Values from experiment

Measurements on NiAl (Pm-3m, Z = 1) yield a unit cell volume of 24 Å³.
Measurements on InAl11O17 (beta alumina, P63/mmc, 58 atoms per cell, ideal formula; beta alumina normally has excess cation) yield a unit cell volume of 622 Å³.